DFT results

Calculations on Ti migration by the interstitial mechanism in Ge (diamond-cubic, charge +1, unpaired electrons: 3) with DFT (r2SCAN) yield a migration energy for three-dimensional diffusion of 1.24 eV.
Calculations on CoAlCr4S8 (space group F-43m) with DFT (r2SCAN) yield a bulk modulus B of 97 GPa.
Calculations on a neutral missing Cd atom in Cd2OS (space group I-42d) (in the cadmium-rich limit) with DFT (r2SCAN) yield a defect formation energy of 3.87 eV.
Calculations on Co20Si3B6 (space group Fm-3m) with DFT (r2SCAN) yield an E_f of -0.18 eV/atom.
With vdW-DF-cx, we obtain for a (0001) film of Au3Cu (about 12 Å thick ({0001} on the underlying hexagonal axes)) a calculated bandgap energy of 0.00 eV.
With DFT (r2SCAN), we obtain for HfMnIrAl (space group I-4m2) a formation energy relative to the convex hull of 46 meV/atom, an E_coh of 5.79 eV/atom, a crystallographic density Dx of 11.91 g/cm^3 and a ΔHf (incl. SOC) of -0.719 eV/atom.
Calculations on merwinite (Ca3MgSi2O8) with DFT (r2SCAN) yield an average volume per atom of 11.7 Å^3/atom. In experiments on Ca3MgSi2O8 (P21/c), the volume is 11.68 Å³/atom (diffraction).
With DFT (r2SCAN), we obtain for Ca2Pt (space group Fm-3m) a g(EF) of 0.22 per eV per atom.
Calculations on GaAlSe3 (space group Cmc21) with r2SCAN+rVV10 and r2SCAN yield a conduction-band Fröhlich electron–phonon coupling constant of 0.657, a polaron binding energy E_pol (electron) of 26 meV, a m*_pol (electron) of 0.45 m₀, a Fröhlich electron-phonon coupling parameter for holes of 1.28, a hole polaron stabilization energy of 51 meV and a ⟨ħω_LO⟩ of 39 meV.
With DFT (r2SCAN), we obtain for Ag2AlBiO4 (space group P2/m) an E_f of -1.35 eV/atom.
With TASK, we obtain for MgCdTe2 (space group P-4m2) a calculated bandgap energy of 2.92 eV.
Calculations on LaPt3In2 (space group Pnma) with DFT (r2SCAN) yield a product of resistivity and electron mean free path along the least favourable axis of 47.2 ×10⁻¹⁶ Ω m².
With hybrid DFT (HSE06), we obtain for C2H6ClN3OS (space group P21/c) a calculated bandgap energy of 4.79 eV.
Calculations on Si on Ga's site in alpha-LiGaO2 (space group R-3m) with a hydrogen-like model (on r2SCAN's band mass) (remark: a hydrogen-like estimate) yield a donor level below the CBM (HSE06) of 0.03 eV and a deepest defect level from the nearest band edge (HSE06) of 0.03 eV.
Calculations on N on S's site in Cd3BeS4 (space group I-42m) with r2SCAN with HSE06 band edges yield a number of unpaired electrons in the +2 charge state of 1, a number of unpaired electrons in the +1 charge state of 0.00 and a number of unpaired electrons in the -1 charge state of 0.00.
With DFT (r2SCAN), we obtain for Hf6ZrTiN2 (space group P4/mmm) an E_f of -0.77 eV/atom.
Calculations on holes in the valence band of C16H16CdO10S (space group C2) with HSE06 + SOC (remark: The holes are so heavy that they may hop rather than move in bands, which the calculation assumes) yield a Seebeck coefficient at 300 K and a carrier concentration of 1e+18 cm⁻³ of 718 uV/K, a Seebeck coefficient at 300 K and a carrier concentration of 1e+19 cm⁻³ of 520 uV/K, a Seebeck coefficient at 300 K and a carrier concentration of 1e+20 cm⁻³ of 320 uV/K and a Seebeck coefficient at 300 K and a carrier concentration of 1e+21 cm⁻³ of 106 uV/K.
Calculations on Ti2WO6 (space group C2/m) with GW (G0W0 from HSE06) yield an energy separation between the spin-up and spin-down valence band maxima of 3.05 eV, an energy separation between the spin-up and spin-down conduction band minima of 0.37 eV, a Z(VBM) of 0.74 and a spectral weight of the quasiparticle peak at the CBM of 0.74.
With r2SCAN + SOC, we obtain for negative charge carriers (e⁻) in Bi2Ge3S6 (space group C2/m) (remark: The undoped crystal's own electrons and holes change the coefficient by 10 μV/K or more up to 10¹⁸ per cm³ at 300 K, up to 10¹⁹ at 600 K and up to 10²⁰ at 900 K, and the second set's often at heavier doping and lower temperature too. Those values hang on the gap, and on giving electrons and holes the same relaxation time. r2SCAN usually makes a gap too narrow. HSE06 gives these bands a gap of 0.38 eV) a Seebeck coefficient at 600 K and a carrier concentration of 1e+18 cm⁻³ of -77 uV/K, a Seebeck coefficient at 600 K and a carrier concentration of 1e+19 cm⁻³ of -166 uV/K, a Seebeck coefficient at 600 K and a carrier concentration of 1e+20 cm⁻³ of -106 uV/K and a Seebeck coefficient at 600 K and a carrier concentration of 1e+21 cm⁻³ of -65 uV/K.
Calculations on C15H15Br2Cu2N3O3 (space group P-1) with r2SCAN+rVV10 yield an average Bader volume per N atom of 12.6 Å^3, an average Bader volume per H atom of 6.0 Å^3, an average Bader volume per Cu atom of 14.9 Å^3, an average Bader volume per C atom of 8.2 Å^3, an average Bader volume per O atom of 13.9 Å^3 and an average Bader volume per Br atom of 36.2 Å^3.
Calculations on NiPd6Zn5 (space group Cmmm) with DFT (r2SCAN) yield a crystallographic density Dx of 10.3 g/cm^3.
Calculations on Rb3GaPb4 (space group Pmmn) with DFT (r2SCAN) yield a density of states at the Fermi level with spin-orbit coupling of 0.34 per eV per atom.
Calculations on K2AuTaSe4 (space group Fddd) with r2SCAN+rVV10 yield a calculated bandgap energy of 2.05 eV.
With MS-PBEl, we obtain for TaPd (space group P4/nmm) an average volume per atom of 16.2 Å^3/atom.